First-principles data

Formula & Space group & System & Theory & Average volume per atom [Å³/atom] & experiment \\
\hline
SrZrₓHf₁₋ₓO₃ (x = 0.875) & Pnma, No. 62 & random alloy & r2SCAN & 14 & - \\
Ga₆AlInAs₇Sb & Cm, No. 8 & -1.5% uniaxial strain along [001] & PET-OMat-S (machine-learned potential) & 25 & - \\
Mg2Ti3O8 & C2/m & - & r2SCAN & 11 & - \\
CsCaBi & P4/nmm, No. 129 & - & r2SCAN & 46 & - \\
Ba₁₂In₃O₄ & Im3̄, No. 204 & - & r²SCAN+rVV10 & 35 & - \\
KNaLiP₇ & P2₁2₁2₁, No. 19 & - & r2SCAN & 26 & - \\
Al₆N₃P₂As & Pmm2, No. 25 & at 16 GPa & r2SCAN & 11 & - \\
Cd2V2O7 & C2/m & - & r2SCAN & 14 & Cd2V2O7 (P-1): volume = 12.79 Å³/atom (296 K, diffraction) \\
Y₂Pt₄AuSi₃ & P4̄m2, No. 115 & - & r2SCAN & 18 & - \\
WRhNi2 & I4/mmm & - & PET-OMat-S (machine-learned potential) & 13 & - \\
Ti3InB & Pm-3m & - & r2SCAN & 16 & - \\
MgNiAs₂O₆ & P1, No. 1 & - & r²SCAN+U & 12 & - \\
Ga₃AlP₃As & Pmm2, No. 25 & - & LAK & 22 & - \\
Cs6Co3Br14 & P1 & - & r²SCAN+U+rVV10 & 38 & - \\
V3S5Se & P3m1 & - & rev-vdW-DF2 & 17 & - \\
Hg2Cd3Te5 & R3m & - & PBEsol & 34 & - \\